Calculated properties

Within r2SCAN+U+rVV10, Cs2MoCl6 (Fm-3m) is found to have a 1D u_rms(Cs) at 0 K of 0.050 Å, a 1D u_rms(Mo) at 0 K of 0.043 Å and a 1D u_rms(Cl) at 0 K of 0.064 Å. Within r2SCAN+rVV10, the (101) surface plane of MnGa2Se4 (I-4) (remark: may be polar) is found to have a γ_surf of 0.7 J/m^2. Na2PtC2 (P-3m1) was studied in r2SCAN, where its bulk modulus divided by modulus of rigidity equals 2.18, its P-wave velocity V_P equals 4.30 km/s, its shear-wave speed c_s equals 2.29 km/s, its v_m equals 2.56 km/s, its θ_Debye equals 291 K and its minimum lattice contribution to the thermal conductivity equals 0.72 W/(m K). Ac3PdO6 (P-1) was studied in r2SCAN, where its m*_DOS (electrons) equals 11 m_0, its electron effective density of states (Nc) at 300 K equals 9e+20 cm⁻³, its energy of the next same-spin conduction band above the lowest conduction band equals 1.91 eV, its hole effective mass m_h* equals 5.9 m_0, its hole DOS effective mass equals 5.7 m_0 and its valence-band effective DOS at 300 K equals 3.4e+20 cm⁻³. TaRu3 (I4/mmm) was studied in PBEsol with spin–orbit coupling, where its plasma frequency equals 5.9 eV, its root-mean-square Fermi velocity equals 0.44 ×10⁶ m/s, its ħω_ln equals 17 meV, its α²F(ω)/ω-weighted RMS phonon energy equals 19 meV, its product λ⟨ω²⟩ of electron-phonon coupling strength and mean-square phonon energy equals 240 meV² and its energy below which phonons contribute 50% of the EPC constant λ equals 18 meV. Within r2SCAN, Ti2WZn (P4/mmm) is found to have a number of electrons in occupied 3d states per Ti atom of 3.0, a titanium 3d band centre (filled states only, Fermi level at zero) of -1.47 eV, a number of electrons in occupied 5d states per W atom of 5.4, a tungsten 5d band centre (filled states only, Fermi level at zero) of -1.63 eV, a number of electrons in occupied 3d states per Zn atom of 9.9 and a zinc 3d band centre (filled states only, Fermi level at zero) of -7.17 eV. LaPtAu2 (C2/c) was studied in PBEsol, where its volume equals 21 Å³/atom. TiNiAs (Pnma) was studied in r2SCAN, where its ω_p (E ∥ a) equals 2.5 eV, its ħω_p,b equals 1.8 eV and its ħω_p,c equals 2.1 eV. Within HSE06, Ca2FeTeO6 (P-1) is found to have a computed E_g of 2.3 eV. BaCuZn2 (R3m) was studied in r2SCAN, where its avg. Bader vol. (Ba) equals 31.8 Å^3, its avg. Bader vol. (Cu) equals 20.0 Å^3 and its avg. Bader vol. (Zn) equals 21.1 Å^3. Within r2SCAN, Al as a dilute alloying solute in V2GaC (P6_3/mmc) (remark: it replaces Ga; with a chemical potential of -0.66 eV for the replaced atom) is found to have a solution energy referenced to the solute's elemental chemical potential of -0.64 eV. Within r2SCAN+U, Cu2V2O7 (C2/m) is found to have an electric field gradient (EFG) V_zz at copper nuclei of -15.8 ×10²¹ V/m², a (V_xx − V_yy)/V_zz at the Cu site of 0.04, a size of the Cu NMR quadrupolar coupling C_Q of 84.1 MHz, a highest Cu NQR frequency of 42.1 MHz, an electric field gradient (EFG) V_zz at vanadium nuclei of 4.98 ×10²¹ V/m² and a (V_xx − V_yy)/V_zz at the V site of 0.18. Within a hybrid's calculation of manganese's light (HSE06 ΔSCF on r2SCAN+U's structure, scaled to measurement), KNaMg2Si4O10F2 (C2/m) is found to have a Mn²⁺ photoluminescence (PL) energy of 1.78 eV. Within r2SCAN, ordered HfS0.5Se1.5 (P-1) (remark: doubtful: it includes the strain energy of another functional's geometry) is found to have a heat of formation of -1.6 eV atom⁻¹. Mg6AgIn (P-6m2) was studied in r2SCAN, where its average Mg Bader charge equals 1.26 e, its average Ag Bader charge equals -3.95 e and its average In Bader charge equals -3.60 e. Within r2SCAN, GaTiV3Se8 (R3m) is found to have a T_C of 91 K, a molecular-field ordering temperature of 816 K, a Curie–Weiss θ of 816 K and a magnon band width of 316 meV. Within r2SCAN with HSE06 band edges, the point defect V_{Sr} in SrSnO3 (Cmcm) (in the growth that favours it most) (remark: further charges may be stable) is found to have an E_form (E_F at midgap) of 2.11 eV. Within r2SCAN+U, BaEr2CoO5 (Immm) is found to have a shortest Co–O distance of 1.87 Å, a shortest Er–O distance of 2.21 Å and a shortest Ba–O distance of 2.86 Å. Cs3ZnH5 (I4/mcm) was studied in r2SCAN, where its E_above_hull equals 0.0 meV atom⁻¹, its cohesive energy of the solid equals 2.01 eV atom⁻¹ and its ρ_calc equals 3.75 g/cm³. K2HBO2 (Cmc21) was studied in r2SCAN shifted to the HSE06 gap, where its threshold energy for direct absorption of 1 per micrometer equals 6.26 eV, its computed onset energy in excess of the band gap E_g equals 0.09 eV, its threshold energy for direct absorption of 10 per micrometer equals 6.44 eV, its 589 nm absorption coefficient due to k-conserving transitions equals 0.00 per μm and its theoretical maximum power conversion efficiency of a 0.5 μm thick solar cell from direct absorption equals 0.0 %. Within r2SCAN, IrZn4 (C2/c) is found to have a volume of 14 Å³/atom. Electron transport in Te2O5 (P2_1) was studied in r2SCAN with spin–orbit coupling, where its max. power factor/τ (T = 300 K) equals 6.7 ×10¹⁰ W/(m K² s), its max. power factor/τ (T = 600 K) equals 16 ×10¹⁰ W/(m K² s) and its max. power factor/τ (T = 900 K) equals 24 ×10¹⁰ W/(m K² s). ScTiGe (I4/mmm) was studied in r2SCAN, where its magnetic moment per atom equals 0.5 μ_B/atom. Within HSE06, HgC4F6 (P-1) is found to have a computed E_g of 5.0 eV. CuAu-type CuInS2 was studied in HSE06 with spin–orbit coupling, where its intrinsic Seebeck coefficient along the a axis at 600 K equals -615 uV/K, its intrinsic Seebeck coefficient along the a axis at 900 K equals -376 uV/K, its undoped thermopower at 600 K with ∇T along c equals -670 uV/K and its undoped thermopower at 900 K with ∇T along c equals -426 uV/K. ThRh3 (Pm-3m) was studied in r2SCAN, where its number of electrons in occupied 6d states per Th atom equals 2.7, its thorium 6d band centre (filled states only, Fermi level at zero) equals -3.03 eV, its number of electrons in occupied 5f states per Th atom equals 0.8, its thorium 5f band centre (filled states only, Fermi level at zero) equals -2.02 eV, its number of electrons in occupied 4d states per Rh atom equals 8.2 and its rhodium 4d band centre (filled states only, Fermi level at zero) equals -2.33 eV. amorphous Si26Te26Ge24Se24 was studied in r2SCAN+rVV10 (remark: a learned potential made the glass; this method failed its lab check; its conductivities tend to be low), where its vibrational thermal conductivity at 100 K in the Allen–Feldman model equals 0.136 W/(m K), its vibrational thermal conductivity at 150 K in the Allen–Feldman model equals 0.145 W/(m K), its vibrational thermal conductivity at 200 K in the Allen–Feldman model equals 0.149 W/(m K), its vibrational thermal conductivity at 250 K in the Allen–Feldman model equals 0.152 W/(m K), its vibrational thermal conductivity at 400 K in the Allen–Feldman model equals 0.154 W/(m K) and its vibrational thermal conductivity at 500 K in the Allen–Feldman model equals 0.155 W/(m K). Within r2SCAN+rVV10, RbBi5Te8 (C2/m) is found to have an E_above_hull of 34 meV atom⁻¹, a cohesive energy of the solid of 2.77 eV atom⁻¹, a ρ_calc of 6.76 g/cm³ and a formation enthalpy with spin-orbit coupling of -0.290 eV atom⁻¹. Within HSE06 with spin–orbit coupling, Y3In3HfSe8 (R-3m) is found to have an intrinsic electron or hole concentration at 300 K of 8.2e+13 cm⁻³, an intrinsic electron or hole concentration at 600 K of 8e+16 cm⁻³ and an intrinsic electron or hole concentration at 900 K of 1e+18 cm⁻³. ScPtGaGe (Amm2) was studied in r2SCAN, where its density of states at the Fermi level equals 0.40 per eV per atom. Sr3Mg2Ga9 (Immm) was studied in r2SCAN, where its interband ε_2 averaged over 800–2500 nm equals 30. Within r2SCAN, CuAu3Al2 (Imma) is found to have a Fermi-level DOS projected onto Cu 3d orbitals (per eV per Cu atom) of 0.074, a Fermi-level DOS projected onto Au 5d orbitals (per eV per Au atom) of 0.065 and a Fermi-level DOS projected onto Al 3p orbitals (per eV per Al atom) of 0.25.